At the PET-OMAD-S (machine-learned potential) level, V4PdIn (Cmmm) shows a shear modulus (Hill average) of 58.12 GPa, a Young's modulus (Hill average) of 155.8 GPa, a highest zone-centre vibration of the computed cell of 327.4 cm⁻¹, a Poisson's ratio (Hill average) of 0.340, a longitudinal speed of sound in a polycrystal of 5.431 km/s and a transverse speed of sound in a polycrystal of 2.672 km/s.

At the MACE-MPA-0 (machine-learned potential) level, Ga<sub>2</sub>IrO<sub>6</sub> (Pnnm, #58) shows a shear modulus (Hill average) of 45.12 GPa, a Young's modulus (Hill average) of 117.1 GPa, a Poisson's ratio (Hill average) of 0.298, a longitudinal speed of sound in a polycrystal of 4.709 km/s, a transverse speed of sound in a polycrystal of 2.527 km/s and an elastic Debye temperature of 375.9 K.

According to MACE-MPA-0 (machine-learned potential), Ag<sub>6</sub>Ni (I4/mmm, #139) has a shear modulus (Hill average) of 29.51 GPa, a Young's modulus (Hill average) of 79.70 GPa, a Poisson's ratio (Hill average) of 0.350, a longitudinal speed of sound in a polycrystal of 3.606 km/s, a transverse speed of sound in a polycrystal of 1.730 km/s and an elastic Debye temperature of 225.3 K.

At the MACE-MPA-0 (machine-learned potential) level, RuTiO<sub>3</sub> (R-3, #148) (remark: doubtful: it relaxed to a cell whose proportions differ from the given one's by over 8%) shows a shear modulus (Hill average) of 35.12 GPa, a Young's modulus (Hill average) of 99.30 GPa, an elastic constant C11 of 254.7 GPa, an elastic constant C12 of 202.1 GPa, an elastic constant C13 of 154.9 GPa and an elastic constant C33 of 218.2 GPa.

According to MACE-MPA-0 (machine-learned potential), AuK<sub>2</sub>BrCl<sub>3</sub> (Amm2, #38) has a shear modulus (Hill average) of 6.20 GPa, a Young's modulus (Hill average) of 15.95 GPa, a highest zone-centre vibration of the computed cell of 250.3 cm⁻¹, an energy of mixing from K2AuBr4 and K2AuCl4 in the P4/mmm structure of 1.368 meV/atom, a Poisson's ratio (Hill average) of 0.286 and a longitudinal speed of sound in a polycrystal of 2.496 km/s.

At the PET-OMat-S (machine-learned potential) level, BaMgBiH (P4/nmm) shows a shear modulus (Hill average) of 17.38 GPa, a Young's modulus (Hill average) of 42.60 GPa, an elastic constant C11 of 64.01 GPa, an elastic constant C12 of 17.21 GPa, an elastic constant C13 of 20.35 GPa and an elastic constant C33 of 22.38 GPa.

According to SevenNet-0 (machine-learned potential), Ba<sub>5</sub>Sb<sub>2</sub>OSe (P4/mmm, #123) has a shear modulus (Hill average) of 14.22 GPa, a Young's modulus (Hill average) of 36.62 GPa, an elastic constant C11 of 50.99 GPa, an elastic constant C12 of 21.15 GPa, an elastic constant C13 of 18.22 GPa and an elastic constant C33 of 42.56 GPa.

At the PET-OMAD-S (machine-learned potential) level, silver aluminium sulfide (R3m, #160) shows a shear modulus (Hill average) of 30.56 GPa, a Young's modulus (Hill average) of 81.88 GPa, an energy relative to the Ama2 structure of -52.74 meV/atom, a Poisson's ratio (Hill average) of 0.340, a longitudinal speed of sound in a polycrystal of 5.231 km/s and a transverse speed of sound in a polycrystal of 2.578 km/s.

At the PET-MAD-S 1.6 (machine-learned potential) level, V4C2SnGe (P-3m1) (2 + 2 superlattice) shows a shear modulus (Hill average) of 87.22 GPa, a Young's modulus (Hill average) of 218.5 GPa, a Poisson's ratio (Hill average) of 0.253, a longitudinal speed of sound in a polycrystal of 6.165 km/s, a transverse speed of sound in a polycrystal of 3.547 km/s and an elastic Debye temperature of 504.6 K.

At the SevenNet-0 (machine-learned potential) level, Pd<sub>9</sub>VTa<sub>2</sub> (P-3m1, #164) shows a shear modulus (Hill average) of 48.76 GPa, a Young's modulus (Hill average) of 134.4 GPa, a highest zone-centre vibration of the computed cell of 196.2 cm⁻¹, an energy of mixing from VPd3 and TaPd3 in the Pm-3m structure of -25.97 meV/atom, a Poisson's ratio (Hill average) of 0.378 and a longitudinal speed of sound in a polycrystal of 4.493 km/s.

At the PET-OMat-S (machine-learned potential) level, AlGaPd<sub>2</sub>Mg<sub>4</sub> (P-6m2, #187) shows a shear modulus (Hill average) of 40.96 GPa, a Young's modulus (Hill average) of 104.0 GPa, an elastic constant C11 of 145.2 GPa, an elastic constant C12 of 66.88 GPa, an elastic constant C13 of 38.40 GPa and an elastic constant C33 of 112.5 GPa.

According to MACE-MPA-0 (machine-learned potential), CdRu<sub>3</sub>Ta<sub>8</sub> (P4/mmm, #123) has a shear modulus (Hill average) of 53.58 GPa, a Young's modulus (Hill average) of 148.0 GPa, an elastic constant C11 of 275.9 GPa, an elastic constant C12 of 185.7 GPa, an elastic constant C13 of 182.7 GPa and an elastic constant C33 of 230.1 GPa.

According to PET-OMat-S (machine-learned potential), Cu<sub>2</sub>BeGeTe<sub>4</sub> (I-4, #82) has a shear modulus (Hill average) of 25.27 GPa, a Young's modulus (Hill average) of 65.09 GPa, an elastic constant C11 of 73.36 GPa, an elastic constant C12 of 40.05 GPa, an elastic constant C13 of 40.43 GPa and an elastic constant C33 of 72.05 GPa.

According to PET-OMat-S (machine-learned potential), MgCdGe<sub>2</sub>Bi<sub>2</sub>As<sub>2</sub> (C2, #5) has a shear modulus (Hill average) of 13.86 GPa, a Young's modulus (Hill average) of 37.10 GPa, a highest zone-centre vibration of the computed cell of 268.4 cm⁻¹, an energy of mixing from MgCdGe2As4 and MgCdGe2Bi4 in the I-4 structure of 25.54 meV/atom, a Poisson's ratio (Hill average) of 0.339 and a longitudinal speed of sound in a polycrystal of 3.133 km/s.

At the r2SCAN meta-GGA level, fcc strontium shows a shear modulus (Hill average) of 5.87 GPa, a Young's modulus (Hill average) of 15.17 GPa, an elastic constant C11 of 15.17 GPa, an elastic constant C12 of 10.58 GPa, an elastic constant C44 of 10.81 GPa and a Poisson's ratio (Hill average) of 0.291. When it is measured, the shear modulus is 6.03 GPa, the Young's modulus is 16 GPa (fcc), the C11 is 14.7 GPa (single crystal, 298 K), the C12 is 12.04 GPa (from measured phonon spectra), the C44 is 9.9 GPa (from measured phonon spectra) and the Poisson's ratio is 0.28 (α (A1), 298 K).

At the SevenNet-l3i5+D3(BJ) (machine-learned potential) level, Be<sub>2</sub>CdMgSe<sub>4</sub> (P3m1, #156) shows a shear modulus (Hill average) of 11.91 GPa, a Young's modulus (Hill average) of 33.46 GPa, an elastic constant C11 of 79.03 GPa, an elastic constant C12 of 40.38 GPa, an elastic constant C13 of 40.91 GPa and an elastic constant C33 of 135.1 GPa.

At the DFT-LDA level, CIN (R3m, #160) shows a shear modulus (Hill average) of 9.79 GPa, a Young's modulus (Hill average) of 24.67 GPa, an elastic constant C11 of 12.98 GPa, an elastic constant C12 of 5.01 GPa and an elastic constant C13 of 2.12 GPa.

At the PET-OMat-S (machine-learned potential) level, Mo<sub>3</sub>Ta<sub>2</sub>Ti (P4/mmm, #123) shows a shear modulus (Hill average) of 29.12 GPa, a Young's modulus (Hill average) of 83.27 GPa, an elastic constant C11 of 294.0 GPa, an elastic constant C12 of 150.7 GPa, an elastic constant C13 of 150.8 GPa and an elastic constant C33 of 287.7 GPa.

According to MACE-MPA-0 (machine-learned potential), GaPd<sub>2</sub>S<sub>3</sub> (Cm, #8) has a shear modulus (Hill average) of 19.10 GPa, a Young's modulus (Hill average) of 52.23 GPa, a Poisson's ratio (Hill average) of 0.367, a longitudinal speed of sound in a polycrystal of 4.106 km/s, a transverse speed of sound in a polycrystal of 1.879 km/s and an elastic Debye temperature of 234.7 K.

According to DFT (PBEsol), Ac<sub>2</sub>Ba<sub>2</sub>O<sub>4</sub>IBr (Amm2, #38) has a shear modulus (Hill average) of 16.85 GPa, a Young's modulus (Hill average) of 43.50 GPa, a highest zone-centre vibration of the computed cell of 537.0 cm⁻¹, an energy of mixing from BaAcO2I and BaAcO2Br in the I4mm structure of 3.035 meV/atom, a Poisson's ratio (Hill average) of 0.290 and a longitudinal speed of sound in a polycrystal of 2.958 km/s.

At the MACE-MPA-0 (machine-learned potential) level, LaYNiCu (Amm2) shows a shear modulus (Hill average) of 16.99 GPa, a Young's modulus (Hill average) of 46.02 GPa, a Poisson's ratio (Hill average) of 0.354, a longitudinal speed of sound in a polycrystal of 3.412 km/s, a transverse speed of sound in a polycrystal of 1.620 km/s and an elastic Debye temperature of 192.4 K.

According to MACE-MPA-0 (machine-learned potential), In<sub>6</sub>TiSc<sub>5</sub> (Immm, #71) has a shear modulus (Hill average) of 38.67 GPa, a Young's modulus (Hill average) of 96.89 GPa, a Poisson's ratio (Hill average) of 0.253, a longitudinal speed of sound in a polycrystal of 4.404 km/s, a transverse speed of sound in a polycrystal of 2.533 km/s and an elastic Debye temperature of 298.5 K.

According to PET-MAD-S 1.6 (machine-learned potential), Ca3Li2Al (P4/mmm) has a shear modulus (Hill average) of 15.30 GPa, a Young's modulus (Hill average) of 37.36 GPa, an elastic constant C11 of 37.84 GPa, an elastic constant C12 of 13.67 GPa, an elastic constant C13 of 16.64 GPa and an elastic constant C33 of 31.20 GPa.

At the SevenNet-0 (machine-learned potential) level, Nb<sub>5</sub>Ta<sub>4</sub> (P-3m1, #164) shows a shear modulus (Hill average) of 9.16 GPa, a Young's modulus (Hill average) of 27.04 GPa, an elastic constant C11 of 195.4 GPa, an elastic constant C12 of 174.6 GPa, an elastic constant C13 of 183.6 GPa and an elastic constant C33 of 193.3 GPa.

At the PET-OMAD-S (machine-learned potential) level, CuInBaS<sub>3</sub> (Cmcm, #63) shows a shear modulus (Hill average) of 24.28 GPa, a Young's modulus (Hill average) of 63.67 GPa, a Poisson's ratio (Hill average) of 0.311, a longitudinal speed of sound in a polycrystal of 4.082 km/s, a transverse speed of sound in a polycrystal of 2.138 km/s and an elastic Debye temperature of 256.2 K.

According to PET-OMat-S (machine-learned potential), CoPt<sub>2</sub>Fe<sub>2</sub>Mn (P4/mmm, #123) has a shear modulus (Hill average) of 68.50 GPa, a Young's modulus (Hill average) of 182.5 GPa, an elastic constant C11 of 265.8 GPa, an elastic constant C12 of 116.7 GPa, an elastic constant C13 of 156.6 GPa and an elastic constant C33 of 236.6 GPa.

According to SevenNet-l3i5 (machine-learned potential), In<sub>12</sub>Fe (Im-3, #204) has a shear modulus (Hill average) of 1.14 GPa, a Young's modulus (Hill average) of 3.40 GPa, an elastic constant C11 of 41.29 GPa, an elastic constant C12 of 36.90 GPa, an elastic constant C44 of 0.72 GPa and a Poisson's ratio (Hill average) of 0.485.

At the MACE-MPA-0 (machine-learned potential) level, Pb3GeSi10 (R3m) shows a shear modulus (Hill average) of 15.55 GPa, a Young's modulus (Hill average) of 43.08 GPa, an elastic constant C11 of 94.10 GPa, an elastic constant C12 of 41.03 GPa, an elastic constant C13 of 44.20 GPa and an elastic constant C33 of 118.2 GPa.

According to DFT (PBEsol), HgCd<sub>2</sub>S<sub>2</sub>Se (Imm2, #44) has a shear modulus (Hill average) of 16.30 GPa, a Young's modulus (Hill average) of 44.70 GPa, a Poisson's ratio (Hill average) of 0.371, a longitudinal speed of sound in a polycrystal of 3.638 km/s and a transverse speed of sound in a polycrystal of 1.646 km/s.

According to PET-OMat-S (machine-learned potential), Fe3Ru2Pt4Ni3 (P2/m) (remark: not the ground state) has a shear modulus (Hill average) of 100.3 GPa, a Young's modulus (Hill average) of 217.4 GPa, a Poisson's ratio (Hill average) of 0.084, a longitudinal speed of sound in a polycrystal of 3.989 km/s, a transverse speed of sound in a polycrystal of 2.688 km/s and an elastic Debye temperature of 369.5 K.

At the EAM (force field) level, Ag<sub>2</sub>Au<sub>3</sub> (C2/m, #12) shows a shear modulus (Hill average) of 32.78 GPa, a Young's modulus (Hill average) of 91.31 GPa, a Poisson's ratio (Hill average) of 0.393, a longitudinal speed of sound in a polycrystal of 3.414 km/s, a transverse speed of sound in a polycrystal of 1.433 km/s and an elastic Debye temperature of 188.4 K.

At the DFT (PBEsol) level, In<sub>4</sub>PSb<sub>3</sub> (I-42m, #121) (in the unit cell of In<sub>4</sub>AsSb<sub>3</sub>) shows a shear modulus (Hill average) of 22.40 GPa, a Young's modulus (Hill average) of 57.00 GPa, an elastic constant C11 of 62.12 GPa, an elastic constant C12 of 31.46 GPa, an elastic constant C13 of 31.54 GPa and an elastic constant C33 of 61.96 GPa.